Computed values

According to HSE06, RbAlCrF₆ in Imma, orthorhombic has a calculated E_g (direct) of 3.67 eV.
According to HSE06, Ga2(HPO3)3·4H2O in P21 has a calculated E_g (direct) of 7.44 eV and a calculated electronic band gap E_g with SOC included of 7.44 eV.
At the r2SCAN+U level, Rb₂CoO₃ in Cmce, orthorhombic shows a calculated E_g (direct) of 1.81 eV.
According to HSE06, Cs₂NaTbF₆ elpasolite (remark: 4f levels left out) has a calculated E_g (direct) of 9.22 eV.
At the HSE06 level, BaFe(PO₄)F₂ in P2₁/c, monoclinic shows a calculated E_g (direct) of 3.67 eV.
According to HSE06, GaH₂Cl₃ in Cmcm, orthorhombic has a calculated E_g (direct) of 4.63 eV and a calculated electronic band gap E_g with SOC included of 4.63 eV.
At the HSE06 level, Cs₃ThF₇ in Cm, monoclinic shows a calculated E_g (direct) of 7.83 eV, a calculated electronic band gap E_g with SOC included of 7.61 eV and a calculated smallest direct gap including spin–orbit coupling (SOC) of 7.61 eV.
According to HSE06, C₁₅H₉BrClN₂O₃Re in P-1, triclinic has a calculated E_g (direct) of 2.67 eV, a calculated electronic band gap E_g with SOC included of 2.52 eV and a calculated smallest direct gap including spin–orbit coupling (SOC) of 2.56 eV.
At the r2SCAN+U+rVV10 level, rubidium cobalt trichloride in P6₃/mmc, hexagonal shows a calculated E_g (direct) of 2.94 eV.
According to HSE06, Rb₂KGaO(O₂)₂ in P-1, triclinic has a calculated E_g (direct) of 4.68 eV and a calculated electronic band gap E_g with SOC included of 4.63 eV.
According to HSE06, CaNbO₄ in P-1, triclinic has a calculated E_g (direct) of 4.75 eV and a calculated electronic band gap E_g with SOC included of 4.70 eV.
According to r2SCAN+rVV10, C₁₈H₁₆Br₂N₄ in P2₁/c, monoclinic has a calculated E_g (direct) of 2.01 eV.
According to HSE06, MnGa2Se3S in P1 has a calculated E_g (direct) of 2.85 eV.
At the HSE06 level, boron nitride in Pm, monoclinic shows a calculated E_g (direct) of 2.22 eV. In the lab, BN (hexagonal (h-BN), P63/mmc) shows a smallest direct gap of 6.4 eV (film, 300 K, photocurrent spectroscopy).
At the r2SCAN level, ZnNpO4 in Cmmm shows a calculated E_g (direct) of 1.37 eV and a calculated electronic band gap E_g with SOC included of 1.11 eV.
According to r2SCAN+rVV10, Ga₂AlAsTe₃ in Cm, monoclinic has a calculated E_g (direct) of 0.47 eV and a calculated electronic band gap E_g with SOC included of 0.40 eV.